DFT results

compound  space group  case  method  remark  computed VBM–CBM gap [eV]  measured
indium bismuthide  P4/nmm, no. 129  -  r2SCAN  -  0.00  -
CoNiP  P-62m, no. 189  using the RhNiP cell parameters  HSE06  -  0.00  -
NaLaTe2  R-3m, no. 166  -  HSE06  -  2.09  -
KGd(SO4)2  P-1, no. 2  -  r2SCAN  -  4.48  -
Sc2IrCu  Fm-3m, no. 225  +2.4% biaxial strain in (110), no Poisson relaxation  PBEsol  -  0.00  -
Cs3CeBi2Se6  C2/m, no. 12  -  HSE06  -  2.58  -
LaScPd2Si2  P-3m1, no. 164  -  r2SCAN  -  0.00  -
In3Al2N3P2  Cm, no. 8  -  HLE17  doubtful: the gap is so narrow that the bands may be crossed or inverted  0.09  -
MnAl2I2Cl6  C2/m, no. 12  -  r2SCAN+U+rVV10  -  4.02  -
thallium(I) chloride  Fm-3m, no. 225  (001)-oriented surface, 12.7 Å thick film  LDA  -  2.85  bulk TlCl (Pm-3m): band gap 3.2 eV (single crystal, luminescence excitation spectra)
KInGe4Se6S4  C2221  -  HSE06  -  2.82  -
rubidium iodate  Pmn21, no. 31  -  DSH  -  4.48  RbIO3 (R3m): optical gap 4.0 eV (at an unstated temperature)
Ba14Sn3As12  R3, no. 146  -  HSE06  -  1.52  -
VMo5Si2  P-4m2  -  r2SCAN  -  0.00  -
Bi12GeO20  I23, no. 197  -  r2SCAN  -  2.94  band gap 3.25 eV (optical)
boron carbide  Cm, no. 8  -  optB88-vdW  -  2.98  B4C (icosahedral, R-3m): band gap 2.0 eV
Sc2AuAl3  R-3m  -  r2SCAN  -  0.00  -
kesterite Ag2ZnSnTe4  -  -  HSE06  -  0.88  -
MnFeOTe  P21/m, no. 11  -  HSE06  -  0.00  -
TiVRh2  Amm2  -  r2SCAN  -  0.00  -
BaMg2P2O8  R-3, no. 148  -  PBEsol  -  5.49  -
Ti3C2N  P-3m1  on the lattice of Zr3C2N  PBEsol  -  0.00  -
BaCa  R-3m  -  HSE03  -  0.00  -
TiRh6Ga  P4/mmm, no. 123  -  r2SCAN  -  0.00  -
Ba2TlIO6  R3  on the lattice of Sr2TlIO6  HSE06  -  2.46  -
ZnCdTe2  P-4m2  +1.5% uniaxial strain along [110]  HSE06  -  1.72  -
SiO2  Fd-3m  -  HSE06@PBE  -  7.21  SiO2 (hexagonal, P3121): band gap 8.9 eV (direct)
BaSrPt  I4mm, no. 107  -  r2SCAN+rVV10  -  0.00  -
La6CN2  P-1, no. 2  -  HSE06  -  0.00  -
La5SbSe4  I4/mmm, no. 139  -  HSE06  -  0.00  -
KCe(NH2)4  C2/c, no. 15  -  HSE06  -  2.70  -
Lu4Pd5In  P4/mmm, no. 123  -  PBEsol  -  0.00  -